Simulation summary

Calculations on n-type conduction in Rb₃Nb(O₂)₄ (rubidium tetraperoxoniobate) in I4̄2m, No. 121 with r2SCAN with spin–orbit coupling yield a S (600 K, doping 1e+18 cm⁻³) of -700 uV/K, a S (600 K, doping 1e+19 cm⁻³) of -502 uV/K, a S (600 K, doping 1e+20 cm⁻³) of -305 uV/K and a S (600 K, doping 1e+21 cm⁻³) of -116 uV/K.
Calculations on Ca₂P₂Se₆ in R3̄, No. 148 with r2SCAN+rVV10 yield a Ca RMS displacement per axis at 298 K of 0.138 angstrom, a P RMS displacement per axis at 298 K of 0.109 angstrom and a Se RMS displacement per axis at 298 K of 0.129 angstrom.
With r2SCAN meta-GGA, we obtain for W4Ni2C in Fd-3m a cell volume per atom of 12.7 Å^3/atom.
With MACE-MPA-0 (machine-learned potential), we obtain for Fe6GaGe in P4/mmm a cell volume per atom of 12.1 Å^3/atom.
Measurements on RbMnF3 (Pm-3m) find a static permittivity of 7.1 (single crystal, infrared reflectivity at room temperature). With r2SCAN+U, with HSE06's ε∞, we obtain for cubic rubidium manganese fluoride (remark: with the DFT code's ε∞) a static relative permittivity of 7.7.
With r2SCAN+rVV10, we obtain for ZnTiO₃(101̄4) covered by Pt(001) (remark: this method failed a lab check: a work of adhesion's change between two substrates) an interfacial work of separation of 1.21 J m-2, a work of adhesion (lesser of the work of separation and twice the metal surface energy) of 1.21 J m-2 and a contact angle of 121 degrees.
With r2SCAN meta-GGA, we obtain for Li₂HfF₆ (lithium hexafluorohafnate) in P3̄1m, No. 162 (at 300 K) a frequency at 50% cumulative lattice thermal conductivity for 100 nm grains of 79 cm⁻¹ and a frequency at 90% cumulative lattice thermal conductivity for 100 nm grains of 226 cm⁻¹.
With r2SCAN+rVV10, we obtain for AlTe in P63/mmc an area-normalized exfoliation energy of 13.9 meV Å⁻² and an exfoliation energy without dispersion correction of 2.54 meV Å⁻².
With r2SCAN+U, we obtain for ZnNiP4O12 in C2/c a lattice vibrational free energy at 50 K of 97 meV/atom, a lattice vibrational free energy at 100 K of 96 meV/atom, a lattice vibrational free energy at 200 K of 89 meV/atom, a lattice vibrational free energy at 298 K of 75 meV/atom, a lattice vibrational free energy at 600 K of 4 meV/atom and a lattice vibrational free energy at 1000 K of -140 meV/atom.
With r2SCAN+U, we obtain for NiSb2F8 in C2/c a bulk modulus of 16 GPa.
With r2SCAN meta-GGA, we obtain for the La-Rh-Al compound LaRhAl₃ in I4mm, No. 107 a cell volume per atom of 20.2 Å^3/atom.
With r2SCAN meta-GGA, we obtain for a dilute Mo solute in Ti3AlN in Pm-3m (remark: it replaces Al) a dissolution energy at saturation of 0.28 eV and a ΔV of 0.6 Å³ per solute atom.
With r2SCAN with HSE06 band edges, we obtain for nitrogen replacing oxygen in UO₂Cl₂ (uranyl chloride) in Pnma, No. 62 (site 4c at 0.33 0.25 0.29, in equilibrium with the phases into which the crystal would decompose) (remark: further charges may be stable) a charge-state +3 formation energy (E_F at the VB maximum) of 2.65 eV, a charge-state +2 formation energy (E_F at the VB maximum) of 2.86 eV, a charge-state +1 formation energy (E_F at the VB maximum) of 3.90 eV, a charge-state 0 formation energy (E_F at the VB maximum) of 4.80 eV and a charge-state -1 formation energy (E_F at the VB maximum) of 5.86 eV.
Calculations on Ga₄SnO₈ (gallium tin oxide) in C2/m, No. 12 (at 600 K) with r2SCAN meta-GGA yield a lattice thermal conductivity κ_L in the a direction of 4.3 W/mK, a κ_L along b of 9.4 W/mK and a lattice thermal conductivity along the c axis of 5.6 W/mK.
Calculations on CrTeS₄ in P2/m, No. 10 (at 300 K) with r2SCAN+rVV10 yield a lattice thermal conductivity κ_L in the a direction of 15 W/mK, a κ_L along b of 20 W/mK and a lattice thermal conductivity along the c axis of 2.2 W/mK.
Calculations on oxygen replacing phosphorus in LaSi₂P₆ in Cmc2₁, No. 36 (site 8b at 0.21 0.12 0.04, in the growth that favours it most) with r2SCAN with HSE06 band edges yield a formation energy ΔE_f with the Fermi level at the center of the bandgap of 1.92 eV.
With r2SCAN meta-GGA, we obtain for LiAlAs₂O₇ in C2, No. 5 a largest longitudinal component of the piezoelectric stress tensor in any direction of 1.25 C m⁻² and an abs(d_h) of 1.6 pC/N.
Calculations on the Y-Pd-Cu compound YPdCu in P6̄m2, No. 187 with r2SCAN meta-GGA yield an unscreened intraband plasma energy of 5.03 eV, a lowest principal unscreened plasma frequency of 4.11 eV, a position of the lowest plasmon resonance of 10.12 eV, an α_s (opaque sample) of 40 %, a daylight transmittance of a 10 nm film of 28 % and a bandwidth of hyperbolic dispersion of 0.00 eV.
With HSE06 hybrid DFT, we obtain for AcGeRuO₆ in P3̄1c, No. 163 a computed direct gap E_g^dir of 2.65 eV.
With r2SCAN meta-GGA, we obtain for the Sr-Au-Zn compound Sr₄Au₅Zn₂ in P2/m, No. 10 a ħω_p of 3.95 eV, a v_F,rms of 6.11 ×10⁵ m/s, an electrical resistivity times electron MFP of 21.0 ×10⁻¹⁶ Ω m², an ω_p,min of 3.75 eV, a maximum Drude plasma frequency of 4.06 eV and a ρ × λ (best axis) of 19.7 ×10⁻¹⁶ Ω m².
Calculations on carbon replacing oxygen neighboring magnesium replacing silicon in alpha-quartz silica with HSE06 hybrid DFT yield an acceptor level (0/−1) above E_v of 5.14 eV, an acceptor level (0/−1) below E_c of 2.64 eV, a double acceptor level (−1/−2) above E_v of 5.60 eV and a double acceptor level (−1/−2) below E_c of 2.18 eV.
With r2SCAN meta-GGA, we obtain for CsK₂IrH₆ (cesium potassium iridium hydride) in Fm3̄m, No. 225 an E_hull of 43 meV/atom, an atomisation energy per atom of 2.77 eV/atom, a mass per unit volume of 4.11 g/cm3 and an E_form (SOC) of -0.415 eV/atom.
With r2SCAN meta-GGA, we obtain for paraelectric barium aluminate an n-type DOS effective mass of 0.47 m_0, a N_C (300 K) of 8e+18 cm⁻³, an energy distance from the lowest conduction band to the next of 1.37 eV, a valence-band hole effective mass of 3.9 m_0, a hole density-of-states effective mass of 12 m_0 and a 300 K effective density of valence-band states N_V of 1.1e+21 cm⁻³.
Calculations on the Sr-Au-Ga compound SrAu₂Ga₂ in I4/mmm, No. 139 with r2SCAN meta-GGA yield a magnitude of C_Q(Ga) of 3.60 MHz and a highest pure quadrupole resonance frequency of gallium of 1.80 MHz.